First-principles data

* amorphous Ga₂₆S₇₄: r²SCAN+rVV10 (remark: a learned potential made the glass; this method failed its lab check; its conductivities tend to be low) Allen-Feldman thermal conductivity (100 K) 0.165 W/(m K), Allen-Feldman thermal conductivity (150 K) 0.183 W/(m K), Allen-Feldman thermal conductivity (200 K) 0.191 W/(m K), Allen-Feldman thermal conductivity (250 K) 0.196 W/(m K), Allen-Feldman thermal conductivity (400 K) 0.202 W/(m K), Allen-Feldman thermal conductivity (500 K) 0.203 W/(m K)
* C₅H₆AgClN₂O₄ in P-1, #2: r²SCAN+rVV10 volume 10.7 Å³/atom [observed: volume = 11.17 Å³/atom (113 K, diffraction)]